Computed values

According to r2SCAN, Mo2ZnN (space group P-6m2) has a modulus of elasticity in shear of 74 GPa and an elastic modulus (E) of 198 GPa. According to r2SCAN+rVV10, K1 Sb2 Zn2 (space group I4/mmm, #139) has a theoretical density of 5.08 g/cm3, an energy above the lowest-energy combination of other phases of 7 meV atom⁻¹, a cohesive energy E<sub>c</sub> of 2.29 eV/atom and a density of states at the Fermi level of 0.20 per eV per atom. At the PBEsol level, 4H-Au (space group P63/mmc) shows a K<sub>0</sub> of 174 GPa. In experiments on Au (Fm-3m), the bulk modulus is 171 GPa (isothermal). At the the Bethe-Salpeter equation (on r2SCAN's bands) level, vacancy-ordered double perovskite cesium zirconium bromide shows a lowest singlet exciton binding energy from the Bethe–Salpeter equation of 1.415 eV, an energy of the first bright exciton relative to the lowest singlet exciton of 337 meV, a total oscillator strength per unit volume of the lowest-energy bright exciton of 1.44 per nm³, an oscillator strength of the first bright exciton along its strongest polarization direction of 1.4 per nm³ and an E(S<sub>1</sub>) − E(T<sub>1</sub>) of 179.1 meV. At the SevenNet-l3i5 (machine-learned potential) level, RuNiAl<sub>3</sub> (space group I4mm) shows a softest optical mode frequency at q = 0 (negative if unstable) of 104.4 cm⁻¹. At the r2SCAN+rVV10 level, Rb<sub>2</sub>CaH<sub>4</sub> (space group I4/mmm) shows an atomic volume of 20.8 Å³ per atom. As measured, Rb2CaH4 (I4/mmm) has a volume of 21.57 Å³/atom (diffraction). At the r2SCAN level, CsNiO3 (space group P63/mmc) shows a max. atomic moment of 0.24 Bohr magnetons, a magnetization of 0.14 T, an absolute spin polarisation at the Fermi level of 100 % and an energy change from FM to the most stable non-FM ordering of 5 meV per magnetic atom. At the anisotropic Eliashberg theory in PBEsol level, Cu<sub>2</sub>PSe<sub>4</sub> (space group I-42m) shows an anisotropic Eliashberg T<sub>c</sub> of 2.6 K. At the PET-OMat-S (machine-learned potential) level, HfTa2C3 (space group P-3m1) shows a heat of formation of -0.80 eV/atom. At the r2SCAN level, dilithium disulfide (Li<sub>2</sub>S<sub>2</sub>) (space group Pnnm) shows a theoretical density of 1.74 g/cm3, an energy above the lowest-energy combination of other phases of 96 meV atom⁻¹ and a cohesive energy E<sub>c</sub> of 3.30 eV/atom. At the GLLB-SC level, ordered Cd<sub>0.25</sub>Hg<sub>0.25</sub>Zn<sub>0.5</sub>Te (space group Cm) shows a harmonic average of the effective mass of holes over crystal directions of 0.160 m_e. According to PBEsol, ordered LiI<sub>0.875</sub>Cl<sub>0.125</sub> (space group Fm-3m) has a harmonic average of the effective mass of holes over crystal directions of 0.636 m_e, a G<sub>H</sub> of 13.51 GPa, an E<sub>VRH</sub> of 34.12 GPa, a second-order elastic constant C<sub>11</sub> of 38.36 GPa, a second-order elastic constant C<sub>12</sub> of 16.72 GPa and a second-order elastic constant C<sub>44</sub> of 15.68 GPa. At the PET-OMAD-S (machine-learned potential) level, Al<sub>2</sub>NP (space group P3m1) shows a G<sub>H</sub> of 45.10 GPa, an E<sub>VRH</sub> of 119.2 GPa, a second-order elastic constant C<sub>11</sub> of 166.2 GPa, a second-order elastic constant C<sub>12</sub> of 76.53 GPa, a second-order elastic constant C<sub>13</sub> of 66.85 GPa and a second-order elastic constant C<sub>33</sub> of 264.3 GPa. At the PBE level, Er<sub>2</sub>Ir<sub>6</sub>B (space group Fm-3m) shows a heat of formation of -0.70 eV/atom. According to r2SCAN, ScTi<sub>2</sub>MnRu<sub>4</sub> (space group I4<sub>1</sub>/amd) has a max. atomic moment of 3.54 Bohr magnetons, a magnetization of 0.00 T, an absolute spin polarisation at the Fermi level of 0.0 % and an energy change from FM to the most stable non-FM ordering of -43 meV per magnetic atom. At the LDA level, Cs<sub>4</sub>SrCl<sub>6</sub> (space group R-3c) (compare: mixture) shows a DFT-LDA bandgap E<sub>g</sub> of 4.94 eV. At the r2SCAN level, In<sub>2</sub>Ni (space group I4/mcm) shows a K<sub>0</sub> of 77 GPa. According to LDA, a 2D form of indium monotelluride (InTe) (2L, θ = 180°, Te atop Te) has a bilayer binding energy of 0.068 J/m2. At the PBEsol+D3(BJ) level, K3OI (space group Pm-3m) (at 6 GPa) shows a m<sub>e</sub>* of 0.49 m_e. At the r2SCAN+rVV10 level, Cs<sub>2</sub>Pt<sub>3</sub>Se<sub>4</sub> (space group Fmmm) shows a heat of formation of -0.81 eV/atom. At the r2SCAN+U+rVV10 level, LiV<sub>2</sub>O<sub>3</sub>(OH) (space group P2<sub>1</sub>/m) shows an atomic volume of 9.1 Å³ per atom. At the optB88-vdW level, a sheet of WS2 (two layers, parallel, S over W) shows a bilayer binding energy of 0.414 J/m2. At the r2SCAN+U level, Li<sub>2</sub>CoF<sub>5</sub> (space group C2/c) shows a max. atomic moment of 3.11 Bohr magnetons, a magnetization of 0.00 T and an energy change from FM to the most stable non-FM ordering of -8 meV per magnetic atom. At the r2SCAN level, CdVO<sub>3</sub> (space group R-3c) shows a theoretical density of 6.62 g/cm3, an energy above the lowest-energy combination of other phases of 57 meV atom⁻¹, a cohesive energy E<sub>c</sub> of 4.92 eV/atom and a density of states at the Fermi level of 0.39 per eV per atom. According to PBEsol, hcp Y (space group P63/mmc) has a softest optical mode frequency at q = 0 (negative if unstable) of 89.56 cm⁻¹, a c-axis ρ<sub>e</sub>-ph at 300 K of 32.77 μΩ-cm, an electron-phonon coupling parameter of 0.671 and an electron mean free path (EMFP) at 300 K of 2.159 nm. In the lab, it shows a resistivity of 34.6 μΩ cm (hcp, along c, 300 K) and an electron–phonon coupling constant of 0.3 (α). According to r2SCAN, Gd<sub>2</sub>Ni (space group I4/mcm) has a heat of formation of -0.17 eV/atom. According to r2SCAN, LiCu<sub>3</sub>Si (space group Fm-3m) has a heat of formation of -0.14 eV/atom. According to PBEsol, a neutral Ta vacancy in TaNb3N4 (space group Pmm2) (32-atom cell, from the pure elements) has a ΔE<sub>f</sub> of 2.05 eV. At the r2SCAN level, Li<sub>2</sub>SrZrF<sub>8</sub> (space group I-4) shows a magnetization M of 0.00 Bohr magnetons per atom. According to r2SCAN+U, MgV<sub>2</sub>O<sub>4</sub> (space group P1) (remark: the magnetic order is undecided) has a magnetization M of 0.29 Bohr magnetons per atom. At the r2SCAN level, β-In2Se3 (space group R-3m) shows an ε<sub>inf</sub> of 9.14, a lowest optic-mode frequency ω<sub>opt</sub>,min of -74 cm⁻¹, a highest optical phonon frequency for q → 0 including the nonanalytic term of 212 cm⁻¹, a maximum principal refractive index n<sub>max</sub> of 3.13 and an average In BEC of 3.50 e. Measurements on In2Se3 (phase not stated) find an electronic permittivity of 9.53. According to r2SCAN, MoS<sub>2</sub> containing 10^19.78 Nb atoms/cm³, grown at 400 °C and anion richness 0 (0 = anion-poor, 1 = anion-rich) (remark: an upper limit) has a decimal logarithm of the compensation charge density in cm⁻³ of 12.